Calculated properties

Experiment gives SnO (P4/nmm) an optical gap of 4.2 eV (nanostructure, 1 layer, electron energy-loss onset). At the HSEsol level, a 2D slab of SnO [Pmn2₁] (3 layers) shows a computed band gap of 2.60 eV.

According to PBEsol, Al₂W₃Nb₃ [R32] has a frequency of the lowest Γ-point optical mode (negative values denote imaginary frequencies) of 77.44 1/cm.

At the r2SCAN+rVV10 level, Mo₃NaTe₃ [P6₃/m] shows a ρ_calc of 6.76 g/cm^3, an energy relative to the most stable decomposition products of -62 meV/atom and an atomisation energy per atom of 4.29 eV atom⁻¹.

According to r2SCAN, Nb2Pd3Se8 [Pbam] has an atomic volume of 23.4 Å³/atom.

At the r2SCAN level, Pd₆As₂Se₁₁ [P1] shows a ρ_calc of 5.77 g/cm^3 and an atomisation energy per atom of 3.35 eV atom⁻¹.

At the PET-OMAD-S (machine-learned potential) level, ZnSiN2 [P3m1] (-1% biaxial strain in the (10-10) plane) shows a strain energy of 2.434 meV/atom and an average in-plane stress (σ_xx + σ_yy)/2 (tensile > 0) of -3.852 GPa.

According to PBE, ordered Al₀.₅In₀.₅P₀.₅As₀.₅ [I2₁2₁2₁] has a highest Γ-point phonon frequency of the simulation cell of 395.7 1/cm and a ΔH_mix relative to In₂PAs (P-4m2) and Al₂PAs (P-4m2) of 2.383 meV/atom.

At the PBE level, NiLiB [Fddd] shows an atomic volume of 9.7 Å³/atom.

According to PBEsol, a (100)-oriented ordered W₀.₅Mo₀.₅Si₂ surface [C2/m] (11.7 Å film) has a surface energy σ of 2.73 J/m².

According to r2SCAN, 9R-BaGeO₃ has a high-frequency dielectric constant ε_∞ of 3.96, a lowest optical phonon frequency at Γ of 82 1/cm, a highest Γ-point phonon frequency including LO–TO splitting of 730 1/cm and an average frequency of the IR-active modes of 148 1/cm.

Experiment gives ThSrO3 (perovskite) a density of 7.068 g/cm³ (from unit-cell volume). At the r2SCAN level, ThSrO₃ [R3c] shows a ρ_calc of 7.04 g/cm^3, an energy relative to the most stable decomposition products of 83 meV/atom and an atomisation energy per atom of 6.88 eV atom⁻¹.

At the PBEsol, at 300 K with vibrations level, filled skutterudite Os₄LaAs₁₂ shows a PBEsol volume at 300 K including vibrational effects of 18.41 Å³/atom.

According to r2SCAN+rVV10, Rh3TlBi2 [P6/mmm] has a net magnetization of 0.00 Bohr magnetons per atom.

According to r2SCAN, with polar phonons by Feynman's polaron, SnF₄ [R3m] has a phonon-renormalised electron mass (Fröhlich polaron) of 0.843 m_e.

At the PBE level, Hg₂MgTe₃ [I-4m2] shows a B_0 of 34 GPa.

According to PBE+D3(BJ), rocksalt BaTe has an electron effective mass m* of 0.29 m_e.